First-principles data

| compound | space group | case | method | result | experiment |
|---|---|---|---|---|---|
| SrIn6Sn2 intermetallic | P4/mmm | - | DFT-r2SCAN | partial DOS of Sr 4d states at EF per eV and Sr atom 0.28; partial DOS of In 5s states at EF per eV and In atom 0.13; partial DOS of In 5p states at EF per eV and In atom 0.26; partial DOS of Sn 5s states at EF per eV and Sn atom 0.057; partial DOS of Sn 5p states at EF per eV and Sn atom 0.44 | - |
| Ca3Ag2 intermetallic | P4/mbm | - | DFT-r2SCAN | partial DOS of Ca 3d states at EF per eV and Ca atom 0.68; partial DOS of Ag 4d states at EF per eV and Ag atom 0.032 | - |
| olivine Mg2GeO4 | - | Ge_i defect | r2SCAN with HSE06 band edges | emission linewidth at 300 K for electron capture by the +3 charge state 0.73 eV | - |
| Ni2RhTe3 | P21/m | - | r2SCAN+rVV10 | partial DOS of Ni 3d states at EF per eV and Ni atom 0.72; partial DOS of Rh 4d states at EF per eV and Rh atom 0.74; partial DOS of Te 5s states at EF per eV and Te atom 0.017; partial DOS of Te 5p states at EF per eV and Te atom 0.55 | - |
| La5ZnAl4 intermetallic | P4/mmm | - | DFT-r2SCAN | ΔEf -0.37 eV atom⁻¹ | - |
| rubidium manganese fluoride (Rb2MnF5) | P4/mmm | - | r2SCAN+U | nearest-neighbour bond length d(Mn–F) 1.87 Å; nearest-neighbour bond length d(Rb–F) 2.99 Å | - |
| Ba2PtNi intermetallic | R3m | - | DFT (LDA) | density of states within about 0.2 eV of the Fermi energy 0.878 states/eV per atom; average Fermi velocity 2.128 10⁵ m/s | - |
| CoGa3 intermetallic | P42/mnm | - | DFT-r2SCAN | free-carrier plasma frequency 2.5 eV; rms Fermi velocity 0.44 ×10⁶ m/s; density of states at the Fermi level for both spins 0.19 per eV per atom; dimensionless electron–phonon coupling (EPC) strength λ 0.43; transport EPC parameter 0.43; energy below which phonons contribute 50% of the transport coupling constant λtr 10 meV | - |
| 1L-HfNBr/1L-SnS | - | - | r2SCAN+rVV10 | interlayer binding energy 14.78 meV/Å^2; interlayer separation 3.511 Å; interface dipole Δ -0.128 eV | - |
| calcium zinc antimonide (Ca2ZnSb2) | Cmc21 | - | r2SCAN+rVV10 | electric field gradient Vzz at Zn 2.04 ×10²¹ V/m²; Zn-site field-gradient asymmetry parameter 0.70; abs(CQ) for Zn 6.02 MHz; frequency of the uppermost Zn NQR line 1.67 MHz | - |
| Ca4Pt2AgAu | R-3m | - | DFT-r2SCAN | interband ε2 at 0.5 eV 20; interband ε2 at 0.75 eV 9.6; interband ε2 at 1 eV 12; interband ε2 at 1.25 eV 19; interband ε2 at 1.5 eV 19; interband ε2 at 2 eV 13 | - |
| TiAl3-type VPt3 | - | +1.5% uniaxial strain along [110], other dimensions held | DFT-HSE06 | net spin moment 0.31 μ_B/atom | unstrained VPt3 (I4/mmm): saturation moment per atom 0.025 μB (4.2 K, high-field magnetization to 150 kOe) |
| ordered Sn0.75Ge0.25Te | R3m | (11-20) face, terminated by half a plane of Sn2Te2, with SnGeTe2 beneath | r2SCAN+rVV10 | specific surface energy 0.43 J m-2 | - |
| MgZn3Hg2S2Se4 | Cm | - | optB88-vdW | computed energy band gap 0.64 eV | - |
| ScMgAg | I4mm | - | DFT-r2SCAN | ħω_p 5.28 eV; Fermi-surface rms average of vF 5.70 ×10⁵ m/s; figure of merit ρ0λ 10.5 ×10⁻¹⁶ Ω m²; lowest free-carrier plasma energy 5.27 eV; ωp,max 5.28 eV; resistivity–mean free path product along the best axis 10.4 ×10⁻¹⁶ Ω m² | - |
| MgHg2CdTe4 | I-42m | - | DD-r2SCANH with spin-orbit coupling | computed energy band gap 0.99 eV | - |